Computed values

Task: estimate the optB86b-vdW result for Ge2Si in No. 141.
Answer: volume 22.5 Å^3/atom

Task: estimate the r2SCAN meta-GGA result for Ta3Ru4Rh2B6 in P1.
Answer: volume 11.2 Å^3/atom

Q: What does r2SCAN meta-GGA give for TlIn3Se4 in I422?
A: The volume is 28.6 Å^3/atom.

Measurements on AgBr (Fm-3m) find a volume of 24.07 Å³/atom (diffraction).
Q: What does HSEsol give for AgBr in F-43m?
A: The volume is 29.4 Å^3/atom.

When KMgH3 (Pm-3m) is measured, the volume is 13.04 Å³/atom (diffraction).
Q: What does DFT (PBEsol) give for KMgH3 in No. 221?
A: The volume is 12.6 Å^3/atom.

Q: What does PBE+U give for Cu3La2AlO6 in No. 12?
A: The volume is 15.5 Å^3/atom.

Task: estimate the GFN1-xTB (tight binding) result for B3 AlP ((001) in-plane biaxial strain of +2.4%).
Answer: volume 22.0 Å^3/atom

Task: estimate the r2SCAN meta-GGA result for NaLaFeH6 in No. 216.
Answer: volume 9.9 Å^3/atom

Q: What does r2SCAN+rVV10 give for rhombohedral Pb2ScNbO6 in No. 160?
A: The volume is 13.6 Å^3/atom.

Task: estimate the r2SCAN meta-GGA result for UAu2Bi2 in No. 194.
Answer: volume 28.3 Å^3/atom

Task: estimate the DFT (PBEsol) result for Zr2CN in No. 59.
Answer: volume 12.3 Å^3/atom

Q: What does DFT (PBEsol) give for TiSi2C3 in No. 119?
A: The volume is 11.2 Å^3/atom.

Q: What does DFT (PBE) give for TiWC in No. 156?
A: The volume is 12.6 Å^3/atom.

Q: What does r2SCAN+rVV10 give for Ca5Se4I2 in No. 160?
A: The volume is 29.3 Å^3/atom.

In the lab, unstrained K3AuO (Pm-3m) shows a volume of 28.78 Å³/atom (diffraction).
Task: estimate the r2SCAN meta-GGA result for cubic antiperovskite K3AuO ((001) in-plane biaxial strain of -1.5%).
Answer: volume 27.9 Å^3/atom

Task: estimate the r2SCAN meta-GGA result for Mn3Al in P21.
Answer: volume 14.2 Å^3/atom

Q: What does r2SCAN+rVV10 give for Fe3Co3Si2 in No. 224?
A: The volume is 10.8 Å^3/atom.

Task: estimate the r2SCAN meta-GGA result for NaBaCrH6 in F-43m.
Answer: volume 13.2 Å^3/atom

Task: estimate the DFT (PBEsol) result for Hf2TaC2N in No. 164.
Answer: volume 11.5 Å^3/atom

Task: estimate the r2SCAN meta-GGA result for Ca3Cu4 in R-3m.
Answer: volume 23.5 Å^3/atom

Task: estimate the r2SCAN+rVV10 result for Y7Te8Br5 in No. 8.
Answer: volume 37.6 Å^3/atom

When AgTi3 (P4/mmm) is measured, the volume is 17.31 Å³/atom (diffraction).
Task: estimate the DFT (PBE) result for AgTi3 in No. 139.
Answer: volume 17.2 Å^3/atom

Measurements on ThS (Fm-3m) find a volume of 22.93 Å³/atom (diffraction).
Task: estimate the r2SCAN+rVV10 result for NaCl-type ThS.
Answer: volume 23.2 Å^3/atom

Q: What does DFT (PBE) give for PaUTi in No. 194?
A: The volume is 20.1 Å^3/atom.

Experiment gives LiAlGe (F-43m) a volume of 17.81 Å³/atom (293 K, diffraction).
Q: What does r2SCAN meta-GGA give for half-Heusler LiAlGe?
A: The volume is 17.7 Å^3/atom.

Task: estimate the r2SCAN+rVV10 result for CsNa2P in No. 225.
Answer: volume 26.5 Å^3/atom

In the lab, unstrained AlN (P63mc) shows a volume of 10.43 Å³/atom (diffraction).
Task: estimate the r2SCAN+rVV10 result for 2H-AlN ((0001) in-plane biaxial strain of -2%).
Answer: volume 10.1 Å^3/atom

As measured, TiAl2 (Cmmm) has a volume of 16.09 Å³/atom (diffraction).
Q: What does r2SCAN meta-GGA give for TiAl2 in No. 164?
A: The volume is 16.4 Å^3/atom.

Q: What does DFT (PBEsol) give for SnW3O8 in No. 71?
A: The volume is 11.5 Å^3/atom.

As measured, CsI (Pm-3m) has a volume of 47.62 Å³/atom (diffraction).
Q: What does DFT (PBE) give for CsI in No. 74?
A: The volume is 192.3 Å^3/atom.

Experimentally, GaAs (F-43m) at ambient pressure has a volume of 22.59 Å³/atom (diffraction).
Q: What does DFT (PBE) give for zinc-blende GaAs in F-43m (at 2 GPa)?
A: The volume is 23.3 Å^3/atom.

Q: What does r2SCAN+rVV10 give for NaVTeO6 in No. 143?
A: The volume is 12.3 Å^3/atom.